## silver aluminum oxide (AgAlO2) (Pna2_1)
HSE results
computed energy gap: 2.39 eV
experiment: band gap = 2.95 eV (powder)

## V2FePt3 intermetallic, thin (010)-oriented layer, ~11 Å slab cut parallel to the {110} planes of the tetragonal parent structure
rMS-RPBEl results
remark: not the ground state; doubtful
DOS within ~0.2 eV of E_F: 0.840 states/eV per atom
spin polarization ratio near the Fermi energy: -19.44 %
largest local magnetic moment (spin contribution): 2.780 μ_B

## β-In0.25Ga1.75O3/β-Al0.75Ga1.25O3 heterostructure on β-Ga2O3(001)
a dielectric-dependent hybrid + spin-orbit coupling results
band offset CBM(β-Al0.75Ga1.25O3) − CBM(β-In0.25Ga1.75O3): 0.815 eV
computed band gap E_g of β-In0.25Ga1.75O3: 4.863 eV
computed band gap E_g of β-Al0.75Ga1.25O3: 5.714 eV

## zinc molybdenum oxide (ZnMo2O7) (P2_1), vacancy on the oxygen sublattice, crystallographic site 2a located at 0.25, 0.79, 0.41
r2SCAN with HSE06 band edges results
remark: From another starting structure this defect rearranged the whole cell, so a lower form exists, its energies are upper limits, and its levels may be wrong
(2+/1+) defect level above the top of the valence band: 2.86 eV
(2+/1+) defect level below the bottom of the conduction band: 1.99 eV
(1+/0) defect level above the top of the valence band: 3.49 eV
(1+/0) defect level below the bottom of the conduction band: 1.36 eV